We ran DFT-r2SCAN on NaCl-type CaS (at a pressure of 4 GPa) and found that its mean atomic volume is 22 Å³/atom. Measurements on CaS (Fm-3m) at ambient pressure find a volume of 23.03 Å³/atom (diffraction). We ran DFT-r2SCAN on KZnInTe3 (space group No. 9) and found that its mean atomic volume is 38 Å³/atom. We ran MACE-MPA-0 (machine-learned potential) on TiTaCN (space group No. 123) and found that its mean atomic volume is 10 Å³/atom. We ran Stillinger-Weber (force field) on metacinnabar (HgS) and found that its mean atomic volume is 25 Å³/atom. In experiments on it, the volume is 25.05 Å³/atom (diffraction). We ran DFT-r2SCAN on Cs2Zn3GeSb4 (space group No. 21) and found that its mean atomic volume is 32 Å³/atom. When D022 TiAl3 is calculated with AM05, the mean atomic volume is 16 Å³/atom. When wülfingite (Zn(OH)2) is calculated with r²SCAN+D4, the mean atomic volume is 10 Å³/atom. In the lab, it shows a volume of 10.65 Å³/atom (50 K, diffraction). When delafossite AgInO2 (space group No. 166) (+1.2% equibiaxial strain in (0001)) is calculated with PET-MAD-S 1.6 (machine-learned potential), the mean atomic volume is 15 Å³/atom. Experimentally, unstrained AgInO2 (R-3m) has a volume of 14.63 Å³/atom (diffraction). When HfScB4 (space group Pmmm) is calculated with DFT-PBE, the mean atomic volume is 10 Å³/atom. When TaNb2C3 (space group No. 164) is calculated with SevenNet-0 (machine-learned potential), the mean atomic volume is 11 Å³/atom. We ran DFT-PBE on CaCd2N (space group No. 129) and found that its mean atomic volume is 19 Å³/atom. When HfZrCu (space group Ima2) is calculated with DFT-r2SCAN, the mean atomic volume is 19 Å³/atom. We ran DFT-r2SCAN on famatinite-type In0.25Ga0.75N and found that its mean atomic volume is 12 Å³/atom. We ran DFT-PBE on W7Ta (space group No. 115) and found that its mean atomic volume is 17 Å³/atom. When ZnHfF6 (space group No. 149) is calculated with DFT-r2SCAN, the mean atomic volume is 13 Å³/atom. When Ti10Al9 (space group No. 139) is calculated with DFT-r2SCAN, the mean atomic volume is 16 Å³/atom.